δ-GeS2 in I41/acd, No. 142, at 300 K by r²SCAN+rVV10 => κ_L,a 1.7 W m⁻¹ K⁻¹, κ_L along b 1.7 W m⁻¹ K⁻¹, κ_L,c 2.3 W m⁻¹ K⁻¹
BaO10Si3Y2 in P21/m, No. 11, at 300 K by r²SCAN => κ_L,a 3.2 W m⁻¹ K⁻¹, κ_L along b 2.6 W m⁻¹ K⁻¹, κ_L,c 3.7 W m⁻¹ K⁻¹
CaO6Sr5 in C2/m, No. 12, at 600 K by r²SCAN => κ_L,a 3.3 W m⁻¹ K⁻¹, κ_L along b 3.3 W m⁻¹ K⁻¹, κ_L,c 3.2 W m⁻¹ K⁻¹
La4SbSeTe2 in P2/m, No. 10, at 600 K by r²SCAN+rVV10 (remark: metallic, and in good metals electrons carry most of the heat; the lattice part leaves out scattering by electrons, so may be too high) => lattice thermal conductivity (k_L) 7.0 W m⁻¹ K⁻¹, phonon thermal conductivity of the isotopically pure crystal 7.0 W m⁻¹ K⁻¹, κ_lat (grain size 100 nm) 5.1 W m⁻¹ K⁻¹, phonon thermal diffusivity 5.5 mm²/s, C_V 1.26 MJ/(m³ K), heat-capacity-weighted relative anharmonic linewidth (% of phonon frequency) 1.9
monazite-type O4PY, at 600 K by r²SCAN => lattice thermal conductivity (k_L) 2.2 W m⁻¹ K⁻¹, phonon thermal conductivity of the isotopically pure crystal 2.2 W m⁻¹ K⁻¹, κ_lat (grain size 100 nm) 2.0 W m⁻¹ K⁻¹, phonon thermal diffusivity 0.69 mm²/s, C_V 3.16 MJ/(m³ K), heat-capacity-weighted relative anharmonic linewidth (% of phonon frequency) 3.6
GeSeTe in P1, No. 1, at 600 K by r²SCAN+rVV10 => κ_L,a 2.1 W m⁻¹ K⁻¹, κ_L along b 0.78 W m⁻¹ K⁻¹, κ_L,c 0.38 W m⁻¹ K⁻¹
Br6CoZr in C2/c, No. 15, at 300 K by r²SCAN+U+rVV10 => κ_L,a 1.4 W m⁻¹ K⁻¹, κ_L along b 1.4 W m⁻¹ K⁻¹, κ_L,c 0.52 W m⁻¹ K⁻¹
KLuO7P2 in P21/c, No. 14, at 300 K by r²SCAN => κ_L along b 0.83 W m⁻¹ K⁻¹, κ_L,c 0.80 W m⁻¹ K⁻¹
Ga(IO3)3 in P63, at 300 K by r²SCAN => κ_L,a 1.8 W m⁻¹ K⁻¹, κ_L along b 1.8 W m⁻¹ K⁻¹, κ_L,c 1.8 W m⁻¹ K⁻¹
Ti(SeO3)2 in P21/c, at 300 K by r²SCAN => κ_L,a 1.7 W m⁻¹ K⁻¹, κ_L along b 1.5 W m⁻¹ K⁻¹, κ_L,c 1.1 W m⁻¹ K⁻¹
perovskite BaZrS3 in Pnma, at 300 K by r²SCAN+rVV10 => lattice thermal conductivity (k_L) 2.0 W m⁻¹ K⁻¹, phonon thermal conductivity of the isotopically pure crystal 2.0 W m⁻¹ K⁻¹, κ_lat (grain size 100 nm) 1.7 W m⁻¹ K⁻¹, phonon thermal diffusivity 1.3 mm²/s, C_V 1.55 MJ/(m³ K), heat-capacity-weighted relative anharmonic linewidth (% of phonon frequency) 4.4 [lab value: thermal conductivity = 1.55 W/(m K) (295 K, time-domain thermoreflectance)]
Mg2Sb2Sr in P-3m1, No. 164, at 600 K by r²SCAN+rVV10 => lattice thermal conductivity (k_L) 3.7 W m⁻¹ K⁻¹, phonon thermal conductivity of the isotopically pure crystal 3.7 W m⁻¹ K⁻¹, κ_lat (grain size 100 nm) 2.8 W m⁻¹ K⁻¹, phonon thermal diffusivity 2.7 mm²/s, C_V 1.36 MJ/(m³ K), heat-capacity-weighted relative anharmonic linewidth (% of phonon frequency) 2.2